[MACE-MPA-0 (machine-learned potential)] TiPt2TeSe5 (No. 8), on the lattice of Pt2PdTeSe5 (remark: doubtful: it relaxed to a cell whose proportions differ from the given one's by over 8%): shear modulus (Hill average) = 13.31 GPa, Young's modulus (Hill average) = 36.21 GPa, Poisson's ratio (Hill average) = 0.361, longitudinal speed of sound in a polycrystal = 2.824 km/s, transverse speed of sound in a polycrystal = 1.319 km/s, elastic Debye temperature = 155.1 K
[HSE12] CaLiN (No. 62): calculated band gap = 2.68 eV
[r2SCAN shifted to the HSE06 gap + SOC] Pa2Ba3As2O5 (No. 139): refractive index at 589 nm (across c) = 2.74, refractive index at 589 nm (along c) = 3.14
[r2SCAN meta-GGA] Ta3B2 (P4/mbm), neutral B vacancy, B-rich: unrelaxed formation energy = 3.79 eV, change of net moment = 0.0 μB
[r2SCAN meta-GGA] IrPdBi2O8 (No. 10): electrons per atom (filled shells, Ir 5d) = 6.4, band centre from the Fermi level (filled shells, Ir 5d) = -4.34 eV, electrons per atom (filled shells, O 2p) = 4.9, band centre from the Fermi level (filled shells, O 2p) = -3.88 eV
[r2SCAN meta-GGA] Zr2NpCe3N6 (No. 12): nearest neighbours (Zr–N) = 2.31 Å, nearest neighbours (Np–N) = 2.38 Å, nearest neighbours (Ce–N) = 2.49 Å
[HSE06+D3(BJ)] C5H10N2O6 (P21), at 4 GPa (remark: doubtful: the cell isn't fully relaxed): volume = 7.6 Å³/atom; vs observed: C5H10N2O6 (P21) at ambient pressure: volume = 9.01 Å³/atom (80 K, diffraction)
[vdW-DF-C09] B11 AuTi, substitutional copper on the titanium site, 1 in 16 (remark: doubtful: it includes the strain energy of another functional's geometry): substitution energy = 1.69 eV
[r2SCAN+rVV10] C16H8Cl2Cu2N4O2 (No. 2): hole mass (at 4° from a) = 4.3 m_e, hole mass (at 3° from c) = 22 m_e
[r2SCAN+rVV10 with HSE06 band edges] Bi2Ca6AsP (No. 14), missing arsenic atom: emission width at 300 K (electron capture at charge +2) = 0.30 eV
[r2SCAN meta-GGA] In5S7(010) surface (No. 12), In5S7 termination above In5S7: work function = 5.32 eV
[DFT (PBEsol)] NaNCO (R3m), at 4 GPa: volume = 12.6 Å³/atom; vs observed: NaNCO (R3m) at ambient pressure: volume = 13.93 Å³/atom (diffraction)
[HSE06 hybrid DFT] ZrNbN (No. 129): calculated band gap = 0.00 eV
[r2SCAN meta-GGA] TaZr3N4 (No. 166) (remark: has imaginary modes): most imaginary phonon frequency = -101 cm-1, highest phonon frequency = 538 cm-1
[r2SCAN meta-GGA] A15 PtNb3: superconducting gap = 5.7 meV, gap spread = 18 %, London penetration depth = 130 nm, coherence length = 1.9 nm, Sommerfeld coefficient with phonon enhancement = 50 mJ/(K² mol of formula units), states of both spins at Fermi level = 1.56 per eV per atom
[r2SCAN meta-GGA] PtIr2B2 (No. 139): shear modulus = 123 GPa, Young's modulus = 320 GPa, Poisson ratio = 0.30, density = 17.2 g/cm³, hydrostatic bulk modulus = 271 GPa, universal anisotropy index = 0.24
[r2SCAN shifted to the HSE06 gap] TaSr5N5 (No. 57): refractive index at long wavelengths = 2.31, electronic permittivity = 5.33, refractive index at 589 nm = 2.48, birefringence at long wavelengths = 0.039, birefringence at 589 nm = 0.082, onset of direct absorption at 1 per μm = 2.53 eV
[r2SCAN meta-GGA] Ga6MoTi (No. 123): resistivity times mean free path along worst axis = 31.2 ×10⁻¹⁶ Ω m²
[r2SCAN meta-GGA] Be2NbC2 (No. 164): bulk modulus = 252 GPa
[r2SCAN+rVV10 with HSE06 band edges] InBiS3 (No. 62), sulfur-on-bismuth antisite defect (remark: further charges may be stable): zero phonon line (hole capture at charge -1) = 1.11 eV, relaxation energy (hole capture at charge -1) = 0.39 eV, mean phonon energy (hole capture at charge -1) = 19 meV, lower bound on the Huang Rhys factor (hole capture at charge -1) = 20.3, classical barrier to nonradiative capture (hole capture at charge -1) = 0.34 eV, emission peak if radiative (hole capture at charge -1) = 0.72 eV
[r2SCAN + SOC] Ir3HfB4 (No. 176) (remark: The undoped crystal's own electrons and holes change the coefficient by 10 μV/K or more up to 10²¹ per cm³ at 300 K, up to 10²¹ at 600 K and up to 10²¹ at 900 K, and the second set's often at heavier doping and lower temperature too. Those values, of which some even have their sign reversed, hang on the overlap, and on giving electrons and holes the same relaxation time. r2SCAN can close a real gap. HSE06 gives these bands no gap): undoped Seebeck coefficient (300 K) = 0 μV/K, undoped Seebeck coefficient (600 K) = 2 μV/K, undoped Seebeck coefficient (900 K) = 0 μV/K
[r2SCAN meta-GGA] Ga4Sb2O9 (No. 55): lattice thermal conductivity along a at 300 K by the Boltzmann equation in r2SCAN = 3.59 W/(m K), lattice thermal conductivity along b at 300 K by the Boltzmann equation in r2SCAN = 4.46 W/(m K), lattice thermal conductivity along c at 300 K by the Boltzmann equation in r2SCAN = 4.84 W/(m K), free path beyond which half of the heat is carried at 300 K by the Boltzmann equation in r2SCAN = 72.8 nm, mean lattice thermal conductivity with one isotope of each element at 300 K by the Boltzmann equation in r2SCAN = 4.31 W/(m K), share of the heat-carrying phonons' scattering that is by four-phonon collisions at 300 K by the Boltzmann equation in r2SCAN = 19.7 %
[r2SCAN meta-GGA] HfZrFe2 (P4/mmm): largest spin moment within a sphere = 1.25 μB, best other order less best altermagnet = -46 meV per magnetic atom
[r2SCAN meta-GGA] Sr2HFBr2 (No. 115), on the lattice of Ba2HFBr2: calculated smallest direct gap = 4.649 eV